Computed values

GGA-PBEsol predicts that LaAuCd (space group P$\bar{6}$2m) has a formation enthalpy of -0.66 eV per atom. r²SCAN predicts that MgHgZn3Se5 (space group R3m) has a formation enthalpy of -0.83 eV per atom. HSE06+D3(BJ) gives zinc-blende BeSe (space group F-43m) (remark: doubtful: it includes the strain energy of another functional's geometry) a formation enthalpy of -0.93 eV per atom. r2SCAN+rVV10 predicts that Ti$_2$VO$_6$ (space group P4$_2$/mnm) has a formation enthalpy of -3.12 eV per atom. HSE predicts that Ca$_3$Al$_2$Si$_3$O$_{12}$ (space group Ia$\bar{3}$d) has a formation enthalpy of -3.15 eV per atom. When Ca3Al2Si3O12 (Ia-3d) is measured, the formation enthalpy is -1587.8 kcal/mol, or -3.4427 eV/atom (grossular, 298 K). r²SCAN predicts that BaMgAu2In (space group I-4m2) has a formation enthalpy of -0.66 eV per atom. r2SCANh predicts that BaTi$_2$SnO$_6$ (space group R3m) has a formation enthalpy of -2.93 eV per atom. r²SCAN gives TiRhPdCu (space group F-43m) a formation enthalpy of -0.54 eV per atom. GGA-PBEsol predicts that Zn$_2$SnSiP$_4$ (space group I$\bar{4}$) has a formation enthalpy of -0.25 eV per atom. PBEsol+D3(BJ) gives CaLaIn4 (space group F-43m) (remark: doubtful: it includes the strain energy of another functional's geometry) a formation enthalpy of -0.46 eV per atom. PET-OMAD-S (machine-learned potential) predicts that AgTl$_5$ (space group P4/mmm) has a formation enthalpy of 0.04 eV per atom. PET-OMat-S (machine-learned potential) gives Cd$_2$In$_2$BiSbSe$_2$ (space group Pm) (2/2 SL) a formation enthalpy of -0.30 eV per atom. B3LYP gives lutetium monosilicide (LuSi) (space group Cmcm) a formation enthalpy of -0.68 eV per atom. r2SCAN+rVV10 gives RbSiS$_3$ (space group P$\bar{1}$) a formation enthalpy of -1.00 eV per atom. r²SCAN predicts that Mg$_3$Au$_2$Hg (space group P4/mmm) has a formation enthalpy of -0.49 eV per atom. r²SCAN predicts that Ba$_2$TaN$_3$ (space group Cmce) has a formation enthalpy of -1.32 eV per atom. r2SCAN+rVV10 predicts that 2H-MoSe2 (space group P63/mmc) has a formation enthalpy of -0.76 eV per atom. Experiment gives it a formation enthalpy of -234.2 kJ/mol (powder, 298.15 K, fluorine-combustion calorimetry). RPA@r2SCAN gives In3AlN3P (space group P3m1) a formation enthalpy of -0.25 eV per atom. r²SCAN predicts that Zn3Al2S6 (space group R3) has a formation enthalpy of -1.10 eV per atom. PET-OMat-S (machine-learned potential) gives Mg$_2$ZnAl (space group Amm2) a formation enthalpy of -0.04 eV per atom. WC gives MoCdInF$_6$ (space group P312) a formation enthalpy of -2.00 eV per atom. r2SCAN+rVV10 gives VAg2As2 (space group C2/m) a formation enthalpy of -0.24 eV per atom. r²SCAN gives ScMnFe (space group Imma) a formation enthalpy of -0.06 eV per atom. r²SCAN gives Ti$_2$ZnN MAX phase a formation enthalpy of -1.16 eV per atom.